* cubic dimagnesium silicide, -0.75% uniaxial strain along [110]: DFT-PBE volume 21.3 Å³ per atom [lab value: unstrained Mg2Si (Fm-3m): volume 21.34 Å³/atom (diffraction)]